First-principles data

compound & symmetry & system & experiment & method & remark & result \\
\hline
ZrCaF$_6$ & Ia$\bar{3}$, No. 206 & - & - & r²SCAN0 & - & calculated lowest direct bandgap 10.55 eV; D$_{calc}$ 3.68 g/cm^3; E$_{compound}$ − E$_{competing}$ phases 73 meV/atom \\
NaSc2InSe4 & C2/m & - & - & HSEsol & - & volume 23.7 Å³ per atom \\
SnTl$_3$RbTe$_4$ & P$\bar{4}$3n, No. 218 & - & - & r²SCAN+rVV10 & - & ΔH$_f$ -0.45 eV atom⁻¹ \\
ZnLiP & F$\bar{4}$3m, No. 216 & - & - & LDA (VWN) & - & hole effective mass m$_h$* harmonically averaged over directions 0.213 m0 \\
CoNi$_3$O$_4$ & R$\bar{3}$m, No. 166 & - & - & r²SCAN+U & - & ΔH$_f$ -1.23 eV atom⁻¹ \\
9R Li & - & - & Li (bcc, Im-3m): resistivity = 8.55 μΩ cm (273 K); Li (phase not stated): electron–phonon coupling constant = 0.4 (recommended thermodynamic lambda) & r²SCAN & - & ρ$_{ph}$(300 K) in the ab plane 9.503 micro-ohm cm; phonon-limited resistivity along the c axis at 300 K 8.622 micro-ohm cm; λ 0.369; average distance an electron travels between collisions at 300 K 11.51 nm \\
Tl2Ba2AgO6 & I4/mmm & - & - & r²SCAN, for the best-conducting or the mean polarisation & - & interband onset energy (interband ε₂ = 1, best-conducting or average polarisation) 2.54 eV; energy of the lowest-lying plasmon mode for the most conducting or the mean polarization 1.41 eV \\
HgTe & F-43m & - & a = 6.429 Å (sphalerite, 298 K), density = 8.07 g/cm³ (zincblende) & GGA-PBEsol & - & unit cell dimension a 6.517 Å; D$_{calc}$ 7.874 g/cm^3; mean nearest-neighbour distance 2.822 Å; mean Te–neighbor distance (4 nearest neighbors) 2.822 Å \\
Ba4N2Se & Cmcm & - & - & HSE06 & - & calculated lowest direct bandgap 0.98 eV \\
V2GaC & P63/mmc & - & - & r²SCAN & - & electrical resistivity at 300 K 21.8 micro-ohm cm \\
hawleyite (CdS) & - & (001) biaxial strain, ε = +1.5% & unstrained CdS (greenockite, P63mc): thermal conductivity = 14 W/(m K) (in the basal plane), thermal conductivity = 16 W/(m K) (along c); unstrained CdS (hawleyite, F-43m): refractive index = 2.5 (at 589 nm); unstrained CdS (wurtzite, P63mc): thermal conductivity = 0.16 W/(cm K) (298 K); unstrained CdS (zincblende, F-43m): electronic permittivity = 5.27 & GGA-PBEsol & doubtful & average electronic part of the relative permittivity 6.474; average κ$_L$ at 300 K 16.27 W/(m·K); lattice thermal conductivity κ$_⊥$ (normal to c) at 300 K 16.64 W/(m·K); lattice thermal conductivity parallel to c (300 K) 15.51 W/(m·K); directionally averaged lattice thermal conductivity at 300 K without isotope scattering 17.17 W/(m·K); n$_{avg}$ (long-wavelength limit, mean over directions) 2.544 \\
cubic perovskite CsCdF₃ & Pm-3m & - & bulk modulus = 63.31 GPa (cubic perovskite, 298 K, adiabatic, from single-crystal elastic constants, ultrasonic pulse) & GGA-PBEsol & - & K$_0$ 62 GPa \\
Ni$_4$ZrHfSi$_4$ & Cmmm, No. 65 & - & - & PET-OMAD-S (machine-learned potential) & - & K$_0$ 172 GPa \\
CuAu-ordered CuAlSe2 & P-4m2 & - & CuAlSe2 (I-42d): volume = 21.54 Å³/atom (diffraction) & r²SCAN & - & volume 21.6 Å³ per atom \\
AlYScN$_3$ & P3m1, No. 156 & - & - & LDA & - & volume 10.9 Å³ per atom \\
ZrSc$_2$BaO$_6$ & I$\bar{4}$2m, No. 121 & - & - & rigid-ion Morse (force field) & - & frequency of the lowest Γ-point optical mode (negative values denote imaginary frequencies) -216.2 cm-1 \\
NiSbS & P2$_1$3, No. 198 & - & - & r²SCAN & - & bandwidth of hyperbolic dispersion 0.00 eV; L* 72; yellowness (b*) -6; minimum plasma energy over polarizations 2.47 eV; −Re(ε)/Im(ε) at a wavelength of 633 nm 0.00 \\
TiAs & Fm$\bar{3}$m, No. 225 & - & - & r²SCAN & - & D$_{calc}$ 5.89 g/cm^3; atomisation energy per atom 4.73 eV atom⁻¹ \\
Mn$_2$K$_4$SiAs$_4$ & I$\bar{4}$2m, No. 121 & - & - & r²SCAN+rVV10 & - & D$_{calc}$ 3.38 g/cm^3; E$_{compound}$ − E$_{competing}$ phases 84 meV/atom; atomisation energy per atom 3.07 eV atom⁻¹ \\
SiO2 & - & (001) film, about 9 Å thick, with S for the outermost O & - & r²SCAN & - & ionization potential (IP) 7.37 eV \\
zincite (ZnO) & - & (0001) biaxial strain, ε = -0.8% & unstrained ZnO (P63mc): thermal conductivity = 54 W/(m K) (single crystal, along c, 300 K); unstrained ZnO (wurtzite, P63mc): thermal conductivity = 0.54 W/(cm K) (300 K), thermal conductivity = 60 W/(m K) (in the basal plane) & GGA-PBEsol & - & frequency of the lowest Γ-point optical mode (negative values denote imaginary frequencies) 92.24 cm-1; average κ$_L$ at 300 K 48.17 W/(m·K); lattice thermal conductivity κ$_⊥$ (normal to c) at 300 K 44.97 W/(m·K); lattice thermal conductivity parallel to c (300 K) 54.55 W/(m·K); directionally averaged lattice thermal conductivity at 300 K without isotope scattering 53.69 W/(m·K) \\
Rh$_3$Os$_4$B$_4$ & Fmmm, No. 69 & - & - & GGA-PBE & - & ΔH$_f$ 0.02 eV atom⁻¹ \\
Ti$_2$MgPbO$_6$ & R$\bar{3}$, No. 148 & - & - & r²SCAN+rVV10 & - & D$_{calc}$ 5.50 g/cm^3; E$_{compound}$ − E$_{competing}$ phases 38 meV/atom; atomisation energy per atom 6.09 eV atom⁻¹ \\
TaLi$_4$As$_3$ & Ibca, No. 73 & - & - & r²SCAN, of the electrons alone, at long wavelengths & - & refr. index 2.841; birefringence Δn 0.089 \\